Calculated properties

At the r2SCAN level, orthorhombic YAgSe2 (P212121, orthorhombic) shows a static εr of 16.2. According to an estimate of Ce³⁺'s light (r²SCAN+U ΔSCF and a learned potential's force constants), cubic YAlO3 (yttrium orthoaluminate) (Ia-3, cubic) has an estimated Stokes shift of the Ce³⁺ emission of 0.28 eV. At the r²SCAN+rVV10 level, cubic Ce4As3 (I-43d, cubic) shows an arsenic 4p band centre (filled states only, Fermi level at zero) of -2.87 eV. At the PBEsol level, tetragonal Zr2Si (dizirconium silicide) (I4/mcm, tetragonal) shows a rigidity modulus of 93 GPa and a Young's modulus of 226 GPa. At the r2SCAN level, triclinic Li2CuPdF6 (P1, triclinic) shows a density-of-states mass of conduction electrons of 11 m₀, an effective density of states at the conduction band edge at room temperature of 8.8e+20 per cm³, a separation between the lowest conduction band and the next one of the same spin of 0.38 eV, an effective mass of holes of 7.8 m₀, a mh* (DOS) of 7.3 m₀ and an effective density of states in the valence band at room temperature of 5e+20 per cm³. According to HSE06, an interstitial H atom adjacent to a vacancy on the Hf sublattice in zircon-type hafnium orthosilicate (remark: the host may rearrange around v_Hf–H_i(+2); the host may rearrange around v_Hf–H_i(+1)) has a (2+/+) charge transition level above the VBM of 0.64 eV and a (2+/+) charge transition level below the CBM of 6.60 eV. According to r²SCAN+rVV10, the bcc V(110)/monoclinic PbTi3O7(001) interface has a minimum interfacial distance of 1.93 Å and an interface dipole barrier of 0.456 eV. At the r²SCAN+U+rVV10 level, monoclinic NiPuBr6 (C2/m, monoclinic) shows a me* of 17.00 m₀. At the r²SCAN+U level, Ba3HfV2O9 (C2) (at 300 K) shows a median mean free path Λ of thermal energy carriers of 41 nm, a median speed of heat-carrying phonons of 3.0 km/s and a median phonon lifetime (heat-carrying modes) of 12 ps. At the r2SCAN level, NaCuPO4 (P212121) shows a single-axis rms displacement u_rms (Na, 298 K) of 0.124 Å, a single-axis rms displacement u_rms (Cu, 298 K) of 0.089 Å, a single-axis rms displacement u_rms (P, 298 K) of 0.078 Å and a single-axis rms displacement u_rms (O, 298 K) of 0.101 Å. At the r²SCAN+rVV10 level, RbSH (R3m) shows a me* of 0.39 m₀. At the r²SCAN+rVV10 with HSE06 band edges level, orthorhombic Sr2Sn(001)/TiO2(112) [I41/amd] shows a barrier height for holes going from Sr2Sn to TiO2 of 3.47 eV and a barrier height for electrons going from TiO2 to Sr2Sn of 0.40 eV. According to WC, tetragonal LiNbPt2 (P4/mmm, tetragonal) (remark: doubtful) has an average vF of 5.547 10⁵ m/s. At the r2SCAN level, tetragonal Ba2AgZn3Al4 (P-4m2, tetragonal) shows a Ba 5d PDOS at EF (states/eV/Ba atom) of 0.73, an Ag 4d PDOS at EF (states/eV/Ag atom) of 0.075, a Zn 3d PDOS at EF (states/eV/Zn atom) of 0.013 and an Al 3p PDOS at EF (states/eV/Al atom) of 0.60. According to r2SCAN, cubic V6FeNi (Pm-3, cubic) has a formation energy of -0.13 eV atom⁻¹. At the PBEsol level, tetragonal SrZrCu2 (P4/mmm, tetragonal) shows a lowest zone-centre optic mode frequency (negative when imaginary) of 73.31 cm-1.